DFT results

1. scandium indium nitride Sc5InN6 [No. 65], +4.5% shear strain between [100] and [001]: DFT-PBE (remark: doubtful: the gap is so narrow that the bands may be inverted) hole mass (harmonic mean over directions) 0.354 m_e
2. wurtzite CdTe [P63mc], (10-10) surface, 8.1 Å film: HSE06@PBE calculated band gap 2.0 eV [observed: CdTe (P63mc): band gap = 1.47 eV (film, UV-Vis absorption)]
3. SrCdBiH [P3m1]: DFT-r2SCAN formation energy -0.6 eV/atom
4. SnSSe [No. 186], 2D sheet, 2 layers: PET-MAD-S 1.6+D3(BJ) (machine-learned potential) cleavage energy 0.3 J/m2
5. Si2B11O10S7 [No. 147]: DFT-r2SCAN density 2.25 g/cm³, energy above competing phases 27 meV/atom, cohesive energy 5.87 eV/atom
6. macedonite (TiPbO3), -0.8% biaxial strain in the (110) plane: GW (G₀W₀@PBE) calculated smallest direct gap 3.887 eV
7. EuGeO3 [No. 221]: DFT-r2SCAN density 8.04 g/cm³, energy above competing phases 77 meV/atom, cohesive energy 5.35 eV/atom, states at Fermi level 0.83 per eV per atom
8. NASICON-type MnTi4P6O24: r2SCAN+U formation energy -2.8 eV/atom
9. Na2InSn intermetallic [No. 164]: r2SCAN+rVV10 magnetic moment 0.0 μB/atom
10. cubic SnTe: DFT (LDA) volume 31 Å³/atom [observed: volume = 31.55 Å³/atom (diffraction)]
11. Al2Ge2O7 [C2/m]: DFT-HSE06 formation energy -2.3 eV/atom
12. RhIr2 intermetallic [No. 139]: DFT (LDA) reflectance at 58.4 nm by TDDFT 28.0 %, reflectance at 30.4 nm by TDDFT 2.07 %, depth of absorption at 58.4 nm by TDDFT 3.8 nm, depth of absorption at 30.4 nm by TDDFT 14.0 nm
13. SrFeSn2O6 [P63/mcm]: r2SCAN+U largest atomic moment 3.47 μB, magnetisation 0.00 T, lead of parallel spins over the best other order -1 meV per magnetic atom
14. AuSb7Te [No. 156]: DFT-r2SCAN density 7.46 g/cm³, cohesive energy 2.60 eV/atom, states at Fermi level 0.356 per eV per atom
15. Ni4GeSi3 [No. 6]: SCAN density of states within about 0.2 eV of the Fermi level 0.255 states/eV per atom
16. lithium strontium phosphide LiSrP [No. 187]: HSEsol formation energy -1.0 eV/atom